## tetragonal YVO4 (I41/amd), vanadium vacancy, in the growth environment that most promotes this defect
r²SCAN with HSE06 band edges results
remark: further charges may be stable
formation energy ΔEf with the Fermi level at the center of the bandgap: 5.57 eV

## tetragonal YCoC (P4/mmm)
r²SCAN results
hyperbolic bandwidth: 0.00 eV
mean imaginary part of the interband dielectric function from 800 to 2500 nm: 22

## tetragonal Hf5Ru4Pd (P4/mmm)
r²SCAN results
number of electrons in occupied 5d states per Hf atom: 2.8
centre of gravity of the occupied Hf 5d states with respect to the Fermi energy: -3.02 eV
number of electrons in occupied 4d states per Ru atom: 7.4
centre of gravity of the occupied Ru 4d states with respect to the Fermi energy: -2.88 eV
number of electrons in occupied 4d states per Pd atom: 9.2
centre of gravity of the occupied Pd 4d states with respect to the Fermi energy: -3.85 eV

## tetragonal Sr2MgPt3Al4 (P-4m2)
r²SCAN results
number of electrons in occupied 5d states per Pt atom: 9.2
centre of gravity of the occupied Pt 5d states with respect to the Fermi energy: -3.62 eV
number of electrons in occupied 3p states per Al atom: 2.4
centre of gravity of the occupied Al 3p states with respect to the Fermi energy: -2.81 eV

## monoclinic RbCrGeS3 (P21/m)
r²SCAN results
E_hull: 47 meV atom⁻¹
cohesive energy Ec: 3.79 eV per atom
density: 3.55 g cm⁻³

## In4Bi (P-3m1), +1.6% uniaxial strain along [1-100], other dimensions held
GGA-PBEsol results
lowest Γ-point phonon frequency excluding acoustic modes (imaginary reported as negative): 19.91 cm-1

## rhombohedral Mn2Cd2SSe3 (R3m)
SevenNet-l3i5 (machine-learned potential) results
remark: not the ground state
shear modulus (VRH average): 26.21 GPa
Young's modulus (Voigt–Reuss–Hill average): 68.93 GPa
stiffness matrix element C11: 97.24 GPa
stiffness matrix element C12: 44.06 GPa
stiffness matrix element C13: 42.98 GPa
stiffness matrix element C33: 104.7 GPa

## orthorhombic C6H3N5O6 (Pca21)
r²SCAN+rVV10 results
average volume per atom: 10.6 Å³/atom
expt.: volume 10.90 Å³/atom (90 K, diffraction)

## monoclinic Au6In2Bi (C2/m)
r²SCAN results
density: 14.66 g cm⁻³
average nearest-neighbor distance: 2.814 Å
cell length a: 5.008 Å
b: 16.55 Å
c-axis lattice parameter: 4.966 Å
lattice parameter β (conventional cell): 116.8 °

## trigonal Zr3TiC2Ga2 (P3m1)
r²SCAN results
stiffness matrix element C33: 238.8 GPa
stiffness matrix element C44: 92.08 GPa
Voigt-Reuss-Hill Poisson ratio ν_VRH: 0.212
polycrystalline longitudinal elastic wave velocity vl: 6.548 km/s
polycrystalline shear wave velocity: 3.958 km/s
θD^el: 514.9 K

## triclinic CaCoCrWSe6 (P1)
r²SCAN results
average volume per atom: 21.9 Å³/atom

## orthorhombic YMnGaO5 (Pbam)
HSE results
calculated min. direct gap: 3.88 eV

## triclinic Sr4Sn4O11 (P1)
r²SCAN results
nearest-neighbour Sn–O distance: 2.00 Å
nearest-neighbour Sr–O distance: 2.46 Å

## Ga2Te3 (Imm2)
HSE06 with spin–orbit coupling results
σ/τ at zero doping and T = 600 K: 0.0014 ×10¹⁸ per Ω m s
σ/τ at zero doping and T = 900 K: 0.051 ×10¹⁸ per Ω m s

## monoclinic Mg2Rh3O8 (C2/m), 600 K
r²SCAN results
median group velocity of heat-carrying phonons along the direction of highest thermal conductivity: 2.6 km/s
median τ of heat-carrying phonons along the κ_max direction: 3.9 ps

## orthorhombic C7H9Br4NTi (Aea2)
r²SCAN+rVV10 results
zz component of the N electric-field-gradient tensor in its principal axis system: -4.01 ×10²¹ V/m²
N-site field-gradient asymmetry parameter: 0.44
magnitude of e²qQ/h at the N site: 1.98 MHz
highest NQR transition frequency for N: 1.70 MHz
zz component of the Ti electric-field-gradient tensor in its principal axis system: 5.44 ×10²¹ V/m²
Ti-site field-gradient asymmetry parameter: 0.20

## tetragonal LiFeAs (I-4m2), u: 9.0, j: 1.0, double counting: fixed, bands: r2scan, kelvin: 600, wavelength: 5000
r²SCAN+DMFT at 600 K with U = 9 eV, J = 1 eV, no U on the anions and a fixed double counting, paramagnetic, from the conductivity under 0.5 eV results
plasma energy from the DMFT conductivity integrated up to 0.5 eV: 2.90 eV

## monoclinic Sc2PdGe (P21/m)
r²SCAN results
optical reflectivity R at 450 nm: 42 %
optical reflectivity R at 550 nm: 52 %
optical reflectivity R at 633 nm: 54 %
optical reflectivity R at 650 nm: 55 %

## monoclinic Hg3Se2S (Cc)
HSE results
density: 7.76 g cm⁻³
energy above the lowest-energy combination of other phases: 3 meV atom⁻¹

## (001)-oriented monoclinic HfPdGe surface (P21/m), top layer HfPdGe, then Pd
r²SCAN results
displacement of surface palladium atoms away from the middle of the slab: -0.03 Å
displacement of surface germanium atoms away from the middle of the slab: 0.21 Å
displacement of surface hafnium atoms away from the middle of the slab: -0.20 Å

## orthorhombic BaSrSiO4 (P212121)
a calculation of Ce³⁺'s light (PBEsol ΔSCF and a learned potential's force constants) results
width per band of the emission doublet of trivalent cerium at 300 K: 220 meV

## monoclinic La2IrAg (P21/m), vacancy-mediated lanthanum self-diffusion, path: the easiest
r²SCAN on a learned potential's paths results
activation energy for migration: 0.79 eV

## monoclinic In2Te2Se (Cc)
r²SCAN+rVV10 shifted to the HSE06 gap results
n(0): 2.84
optical permittivity ε_opt: 8.08
n at 589 nm: 3.35
birefringence in the long-wavelength limit: 0.027
optical anisotropy Δn (589 nm): 0.077
lowest photon energy with direct absorption coefficient α_dir ≥ 1 μm⁻¹: 1.78 eV

## cubic Cd3SbCl3 (Pm-3m), in the unit cell of Cd3SbBr3
PET-OMat-S (machine-learned potential) results
shear modulus (VRH average): 13.99 GPa
Young's modulus (Voigt–Reuss–Hill average): 35.75 GPa
stiffness matrix element C11: 47.55 GPa
stiffness matrix element C12: 16.36 GPa
stiffness matrix element C44: 13.02 GPa
Voigt-Reuss-Hill Poisson ratio ν_VRH: 0.277